C5H7O2Tl (space group Iba2) by r2SCAN+rVV10 → distance to the convex hull 131 meV/atom, cohesive energy 4.56 eV per atom, crystal density 3.40 g/cm3, DFT+SOC formation energy -0.349 eV per atom
Sc4CoPdCu2 (space group R-3m) by r2SCAN meta-GGA → mean atoms-in-molecules (AIM) basin volume for Sc 11.2 Å^3, mean atoms-in-molecules (AIM) basin volume for Co 22.2 Å^3, mean atoms-in-molecules (AIM) basin volume for Pd 26.2 Å^3, mean atoms-in-molecules (AIM) basin volume for Cu 20.9 Å^3
BaMgSi (space group P63/mmc) by GGA-PBEsol → minimum optical phonon frequency ω_min at the Γ point (imaginary modes negative) 50.29 cm^-1
YAgHfS4 (space group Imma), at T = 300 K by r2SCAN meta-GGA → cubic-to-harmonic force ratio in percent at classical thermal displacements 20, percentage contribution of four-phonon processes to the scattering of heat-carrying phonons 10, off-diagonal contribution to lattice thermal conductivity in percent 9
LiTiRhPb (space group F-43m), -0.5% [001] uniaxial strain by DD-RSH-CAM → calculated min. direct gap 1.817 eV
Zr3Ni2IrAl3 (space group P-62m) by r2SCAN meta-GGA → ħω_p (intraband, unscreened) 3.43 eV, lowest principal unscreened plasma frequency 2.25 eV, lowest plasmon energy 16.96 eV, fraction of incident sunlight absorbed by an opaque specimen 44 %, luminous transmittance T_lum for a 10 nm thin film 18 %, width of the hyperbolic region 0.00 eV
CuAu-ordered CuAlS2, Cu antisite on the Al site, optimal growth conditions for forming the defect by r2SCAN with HSE06 band edges → formation energy in the -2 charge state with the Fermi level at the valence band maximum 2.81 eV
NbV3C2P2 (space group P3m1) by r2SCAN meta-GGA → ħω_p (intraband, unscreened) 3.97 eV, lowest principal unscreened plasma frequency 3.90 eV, lowest plasmon energy 22.44 eV, fraction of incident sunlight absorbed by an opaque specimen 44 %, luminous transmittance T_lum for a 10 nm thin film 24 %, width of the hyperbolic region 0.00 eV
Nb3VMn4 (space group P4/mmm) by r2SCAN meta-GGA → electric field gradient Vzz at V 0.22 ×10²¹ V/m², EFG asymmetry parameter η at the V site 0.00, V quadrupolar coupling constant CQ (absolute value) 0.278 MHz, frequency of the uppermost V NQR line 0.060 MHz
(10-11) La4YbSi3O13 surface (space group P63) by r2SCAN meta-GGA → surface energy γ 1.17 J/m^2
In2GaP2As (space group C2) by PET-OMAD-S+D3(BJ) (machine-learned potential) → incompressibility 69 GPa
Zr2Ga2Al (space group Fdd2) by r2SCAN meta-GGA → ratio of absorption cross-section to particle volume for a small sphere suspended in water at wavelengths of 400 to 700 nm 14 μm²/μm³, ratio of absorption cross-section to particle volume for a small sphere suspended in water at wavelengths of 700 to 1350 nm 5.2 μm²/μm³
Tl3SbS3 (space group R3m), Se incorporated on the S sublattice, optimal growth conditions for forming the defect by r2SCAN+rVV10 with HSE06 band edges (remark: further charges may be stable) → formation energy with the Fermi level at midgap 0.05 eV
Y2Ir2In (space group Immm) by r2SCAN meta-GGA → magnetic moment 0.00 μB per atom
Y6SeO12 (space group R-3), N incorporated on the O sublattice, Wyck. 18f, x/a = 0.04, y/b = 0.18, z/c = 0.89 by HSE06 hybrid DFT → (+/0) CTL above the VBM 1.32 eV, (+/0) CTL below the CBM 2.59 eV, (0/−) CTL above the VBM 2.17 eV, (0/−) CTL below the CBM 1.75 eV
Sr3Au2Ga4 (space group C2/m) by r2SCAN meta-GGA → maximum ρλ over the transport axes 28.3 ×10⁻¹⁶ Ω m²
zinc-blende InN by B3LYP → calculated widest gap in the density of states around EF 0.902 eV, calculated E_gap (HOMO-LUMO) 0.902 eV; vs observed: band gap 0.61 eV (zincblende, direct)
CoFe (space group Pnma), on the lattice of CoRh by PBEsol+DMFT → max. long-lived d moment (PM state) 2.344 μB, instantaneous d-shell moment (maximum over sites) 2.664 μB
RhPt6Au (space group P4/mmm) by r2SCAN meta-GGA → ratio of absorption cross-section to particle volume for a small sphere suspended in water at wavelengths of 400 to 700 nm 12 μm²/μm³, ratio of absorption cross-section to particle volume for a small sphere suspended in water at wavelengths of 700 to 1350 nm 2.1 μm²/μm³
USb2 (space group P4/nmm), +1% uniaxial strain along [100] by GGA-PBEsol → magnetic moment 0.00 μB per atom
HfZr2AuN (space group P4/mmm) by r2SCAN meta-GGA → stiffness coefficient c11 327 GPa, stiffness coefficient c12 91.8 GPa, stiffness coefficient c13 101 GPa, stiffness coefficient c33 332 GPa, stiffness coefficient c44 74.7 GPa, stiffness coefficient c66 60.1 GPa
Ba2Ag2CoO2Se2 (space group I4/mmm) by r2SCAN meta-GGA → energy separation to the next valence band of the same spin 0.00 eV
CaSnN2 (space group I41/amd) by HSE06 hybrid DFT → calculated electronic band gap 2.26 eV; vs observed: CaSnN2 (R-3m): band gap 2.3 eV (UV-vis diffuse reflectance)
C28H40NiO2P2 (space group P-1) by r2SCAN+rVV10 → average Bader charge of Ni 0.68 e, average Bader charge of H 0.03 e, average Bader charge of C -0.11 e, average Bader charge of P 1.83 e, average Bader charge of O -1.17 e